Compound; Space group; Case; observed; Theory; Remark; Result
Ca₂S₅O; #5; -; -; HSE06 hybrid DFT; -; computed band gap 1.88 eV
HgTl2Te; R-3m; -; -; r2SCAN+rVV10; -; "electron density of states mass 0.52 m_e; effective density of conduction states at 300 K 9.4e+18 per cm³; distance to the next conduction band 0.25 eV; hole mass 0.21 m_e; hole density of states mass 0.23 m_e; effective density of valence states at 300 K 2.7e+18 per cm³"
SnCuSm; #186; -; -; r2SCAN meta-GGA; -; "absorption of a small sphere in water (400 to 700 nm) 15 μm²/μm³; absorption of a small sphere in water (700 to 1350 nm) 2.9 μm²/μm³"
β-Ga₂O₃; -; (Ge(Ga)–N(O)) defect complex; -; HSE06 hybrid DFT; -; "binding energy (positive if they attract) (Fermi level at mid-gap) 0.45 eV; binding energy (positive if they attract) (Fermi level at the conduction band's bottom) 0.84 eV; binding energy (positive if they attract) (between neutral defects) 2.54 eV"
Cs4Bi3SbN4; Cm; -; -; PET-OMAD-S (machine-learned potential); -; bulk modulus 9 GPa
Ni3In; P63/mmc; -; -; r2SCAN meta-GGA; -; bulk modulus 167 GPa
ZnCo₂Si (110); #123; 7.6 Å film; -; optPBE-vdW; -; density of states within about 0.2 eV of the Fermi level 0.804 states/eV per atom
NiCaF₄; #15; -; -; r2SCAN+U; -; "mean field temperature 10 K; Curie Weiss temperature 7.1 K; magnon bandwidth 5.2 meV; fastest magnon speed 0.39 km/s"
2H-MoS2; P63/mmc; Nb on Mo's site next to a vacancy of Mo; -; HSE06 hybrid DFT; shallow levels aren't counted; highest stable charge 0 e
AlZnAuNb; #47; -; -; r2SCAN meta-GGA; -; "electrons per atom (filled shells, Nb 4d) 4.8; band centre from the Fermi level (filled shells, Nb 4d) -2.02 eV; electrons per atom (filled shells, Au 5d) 9.6; band centre from the Fermi level (filled shells, Au 5d) -5.25 eV; electrons per atom (filled shells, Zn 3d) 9.9; band centre from the Fermi level (filled shells, Zn 3d) -7.37 eV"
ReCaF₆; #148; -1.6% uniaxial strain along [0001]; -; SevenNet-0 (machine-learned potential); doubtful; "energy relative to the unstrained cell 0.306 meV/atom; uniaxial stress, positive in tension -0.202 GPa"
B-V₂O₅; -; oxygen 1s core state, reference: IrO2, in space group 136; -; r2SCAN meta-GGA; -; "binding energy from the valence band top 527.89 eV; binding energy shift -2.11 eV; initial state part of the shift -2.67 eV; screening part of the shift 0.56 eV"
Ti₅Si₄(001) on a Rb₂HgO₂(001) substrate; -; -; -; r2SCAN+rVV10; -; "shortest distance across 1.75 Å; interface dipole 2.71 eV"
Cd₅STe₄; #160; +0.8% uniaxial strain along [1-100]; -; r2SCAN meta-GGA; -; volume 33.2 Å³/atom
Pd₃Zr; #221; -; -; r2SCAN meta-GGA; -; lowest optical phonon at the zone centre (negative if imaginary) 134.6 cm⁻¹
TmPO₄; #141; -; formation enthalpy -1965 kJ/mol (powder, 298.15 K, oxide-melt solution calorimetry); SCAN; -; formation energy -3.35 eV/atom
Al₄GaP₅; #44; Ga(Al), site 4d at 0 0.4 0, in the growth that favours it most; -; r2SCAN with HSE06 band edges; -; formation energy with Fermi level in mid gap 0.02 eV
C₃H₅N₅O; #14; -; -; r2SCAN+rVV10; -; "elastic constant (C11) 41.6 GPa; elastic constant (C12) 16.1 GPa; elastic constant (C13) 16.9 GPa; elastic constant (C22) 89.9 GPa; elastic constant (C23) 13.7 GPa; elastic constant (C33) 24.1 GPa"
GaGe2Sb; Pmma; -; -; r2SCAN+rVV10; -; formation energy 0.00 eV/atom
Sr₂Ge₂Si; #12; -; -; r2SCAN meta-GGA; -; "states at the Fermi level per eV per atom of its element (Sr 4d) 0.23; states at the Fermi level per eV per atom of its element (Ge 4s) 0.027; states at the Fermi level per eV per atom of its element (Ge 4p) 0.27; states at the Fermi level per eV per atom of its element (Si 3p) 0.25"
La3Ir4Si4; Immm; -; -; r2SCAN meta-GGA; -; resistivity times mean free path along worst axis 52.5 ×10⁻¹⁶ Ω m²
AlPO₄·2H₂O (010); #14; top layer H, then O and OH; -; r2SCAN meta-GGA; -; "filled surface states above valence top 0.22 eV; tensile surface stress averaged over directions -0.6 N/m"
Ga₈CoLu₂ (101); #123; no spin; -; r2SCAN meta-GGA; -; work function 3.83 eV
VSr₂N₃; #64; -; -; r2SCAN meta-GGA; without LO-TO splitting; highest zone-center phonon 972 cm-1